{"compound": "cubic NiCr2O4", "method": "r2SCAN+rVV10", "site-resolved spin magnetic moment of Ni [Bohr magnetons]": 1.57, "site-resolved spin magnetic moment of Cr [Bohr magnetons]": 2.36, "measured": "NiCr2O4 (Fddd): ordered moment = 1.83 μB (for Ni, 2 K, neutron powder diffraction), ordered moment = 1.49 μB (for Cr, 2 K, neutron powder diffraction)"}
{"compound": "Ni2SiO4", "space_group": "Fd-3m", "method": "AM05", "site-resolved spin magnetic moment of Ni [Bohr magnetons]": 1.52, "measured": "Ni2SiO4 (Pnma): ordered moment = 2.08 μB (for Ni, the larger of two sites' moments, at 2 K, by neutron diffraction, on a powder)"}